First-principles data

Compound	Symmetry	Case	experiment	Functional	Remark	Result
AgGaAl$_{4}$S$_{8}$	#111	-	-	r2SCAN meta-GGA	signs depend on the cell's orientation	e14 coefficient -0.12 C m⁻²; e36 coefficient -0.17 C m⁻²
LaCrCl$_{2}$F$_{4}$	#139	+2% biaxial strain in the (001) plane	-	PBEsol+DMFT	-	largest persistent d-electron local moment in the paramagnet 2.960 μB; largest equal-time local magnetic moment of any d shell 3.064 μB
Cs4Li2BiSb	P-6m2	-	-	r2SCAN+rVV10	-	in-plane (ab) electron effective mass 0.18 m_e; m$_{e}$*[001] 0.27 m_e
CaAs$_{2}$O$_{4}$	#135	-	-	r2SCAN meta-GGA	-	compression modulus 49 GPa
TiCdAl$_{38}$Sb$_{40}$	#81	-	-	r2SCAN+rVV10	-	magnetic moment per atom 0.0 Bohr magnetons per atom
CsTl3Br8	P-3m1	-	-	r2SCAN+rVV10 shifted to the HSE06 gap	-	refractive index at 589 nm (E ⊥ c) 2.01; refractive index at 589 nm for light polarized along c 2.11
L10 MnPt	-	-	-	r2SCAN meta-GGA	-	magnetic moment per atom 0.0 Bohr magnetons per atom
TlBiTe$_{2}$	#166	-	-	HSE06 hybrid DFT	-	calculated VBM–CBM gap 0.7 eV
PrAsTe	#62	-	-	r2SCAN+rVV10	4f levels left out	hydrostatic pressure coefficient of the energy gap -2.1 meV/GPa; calculated derivative of the band gap with respect to ln V 0.14 eV; calculated slope of the minimum direct gap vs. ln(V/V$_{0}$) -0.40 eV; B 66.6 GPa
ScTi2B6	P6/mmm	-	-	DFT (PBEsol)	-	lowest optical-branch frequency at the BZ center (negative for an imaginary mode) 318.6 cm-1; e-ph resistivity at 300 K (I ∥ ab) 5.707 μΩ-cm; c-axis resistivity due to electron-phonon scattering at 300 K 7.341 μΩ-cm; λ$_{e}$-ph 0.190; electronic mean free path at T = 300 K 22.35 nm
CuRuAl2	P4/mmm	1 + 1 superlattice	-	PBEsol+DMFT	-	calculated VBM–CBM gap 0.0 eV
LaCuO$_{2}$	#51	-	LaCuO2 (3-layer polytype, R-3m): highest zone-centre phonon = 652 cm⁻¹ (powder, Raman)	DFT (PBEsol)	without LO-TO splitting	maximum zone-center phonon frequency (no LO-TO splitting) 625 cm-1
Ba$_{5}$Sb$_{3}$	#193	(0001) facet, terminated by a half-occupied layer of Ba, with Ba$_{3}$Sb$_{3}$ beneath	-	r2SCAN+rVV10	-	mean of the two principal surface stresses (tension positive) 0.0 N/m
FeF4	Cmmm	-	-	HSE06 hybrid DFT	not the ground state	magnetic moment per atom 0.0 Bohr magnetons per atom
La$_{3}$Al$_{4}$Ge$_{2}$	#12	Sn replacing Ge (SnGe), 1 in 6	-	r2SCAN meta-GGA	-	length of lattice vector a 11.73 Å; lattice parameter b 4.362 Å; c 8.800 Å; mean dopant-site bond length (CN = 3) 2.631 Å; ΔV/V (per-atom volumes) 1.556 %
CdGa$_{6}$GeAs$_{8}$	#216	-	-	r2SCAN meta-GGA	-	compression modulus 67 GPa
TiNiGe	#187	on the lattice of TiIrGe	-	DFT (PBEsol)	doubtful	magnetic moment per atom 0.0 Bohr magnetons per atom
MgNH	#175	Si replacing N (SiN), site 6k at 0.08 0.35 0.5, in equilibrium with the phases into which the crystal would decompose	-	r2SCAN with HSE06 band edges	further charges may be stable	formation energy ΔE$_{f}$ with the Fermi level at the center of the bandgap 5.71 eV
Sc$_{3}$Ru$_{2}$Ir	#164	-	-	r2SCAN meta-GGA	-	calculated E$_{gap}$ with SO coupling 0.00 eV
Li$_{3}$Sm$_{3}$ZrSe$_{8}$	#166	-	-	HSE06 hybrid DFT	4f levels left out	calculated smallest direct gap 1.78 eV
InB$_{4}$P$_{5}$	#8	-	-	r2SCAN meta-GGA	-	DOS within ~0.4 eV of E$_{F}$ 0.054 states/eV per atom
ScReGe$_{2}$	#55	-	-	r2SCAN meta-GGA	-	Ge 4p orbital occupancy per atom 2.9; band center ε_4p − E$_{F}$ of occupied Ge states -3.79 eV
C$_{20}$H$_{10}$BF$_{2}$N$_{3}$S$_{4}$	#2	vacancy on the N sublattice (VN), site 2i at 0.26 0.86 0.28, in equilibrium with the phases into which the crystal would decompose	-	r2SCAN+rVV10 with HSE06 band edges	-	defect formation energy at the valence band maximum (q = +1) 2.47 eV; defect formation energy at the valence band maximum (q = 0) 1.92 eV; defect formation energy at the valence band maximum (q = -1) 3.02 eV
AgIn$_{2}$SbO$_{6}$	#146	-	-	r2SCAN meta-GGA	-	C15 4.1 GPa